Within GW (G0W0@HSE06), tetragonal Cs1 Li2 Rb1 Se2 (space group P4mm, no. 99) (constrained to the CsRbLi$_2$S$_2$ lattice) is found to have a calculated lowest direct band-gap energy E$_{dir}$ of 4.445 eV.
As measured, unstrained Nb2O5 (orthorhombic, Pbam) has a band gap of 3.5 eV. N-niobia ((001) biaxial strain, ε = -1%) was studied in r²SCAN, where its calculated lowest direct band-gap energy E$_{dir}$ equals 2.640 eV.
trigonal Mg1 Se2 Te4 Zn5 (space group P3m1, no. 156) was studied in evGW0@r²SCAN, where its calculated lowest direct band-gap energy E$_{dir}$ equals 2.145 eV.
In the lab, unstrained CoAs2 (P21/c) shows a band gap of 0.35 eV (thermal gap, approximate). Within r²SCAN, clinosafflorite (cobalt diarsenide) (uniaxial strain ε = +1% along [010]) is found to have a calculated lowest direct band-gap energy E$_{dir}$ of 0.307 eV.
Sc2O2S (space group P-3m1) (+3% biaxial strain in the (0001) plane, other dimensions held) was studied in TASK, where its calculated lowest direct band-gap energy E$_{dir}$ equals 3.774 eV.
Within HISS+SOC, trigonal ordered Si$_{0.125}$Ge$_{0.875}$ (space group P3m1, no. 156) is found to have a calculated lowest direct band-gap energy E$_{dir}$ of 0.877 eV.
Within HSE, cubic Ra2 Sn1(111) surface (space group Fm-3m, no. 225) (19.6 Å slab) is found to have a calculated lowest direct band-gap energy E$_{dir}$ of 0.660 eV.
Within DFT-LDA, monoclinic Ge3 O8 Zn2(100) surface (space group C2/m, no. 12) (14.4 Å slab) is found to have a calculated lowest direct band-gap energy E$_{dir}$ of 2.421 eV.
When Ga3 P2 Sb1 (alloy, F-43m) is measured, the band gap is 1.7 eV (film, spectroscopic ellipsometry). Within GGA-PBEsol, tetragonal Ga3 P2 Sb1 (space group P-4m2, no. 115) is found to have a calculated lowest direct band-gap energy E$_{dir}$ of 0.406 eV.
PF5 (space group P63/mmc) (at 0.5 GPa) was studied in r²SCAN+D3(BJ), where its calculated lowest direct band-gap energy E$_{dir}$ equals 8.594 eV.
Within optB88-vdW, trigonal Lu1 N2 Y1 (space group P-3m1, no. 164) (remark: doubtful: the gap is so narrow that the bands may be crossed or inverted) is found to have a calculated lowest direct band-gap energy E$_{dir}$ of 0.615 eV.
In experiments on Cu3N (Pm-3m), the smallest direct gap is 1.9 eV (direct Tauc gap, N-rich film sputtered in N2+Ar at 5.0 Pa, surface oxidised, transmission). Cu3N (space group Pm-3m) (+1.6% biaxial strain in the (110) plane) was studied in HSE, where its calculated lowest direct band-gap energy E$_{dir}$ equals 1.654 eV, its strain energy equals 3.547 meV/atom and its average of the two in-plane principal stresses (tension taken as positive) equals 2.520 GPa.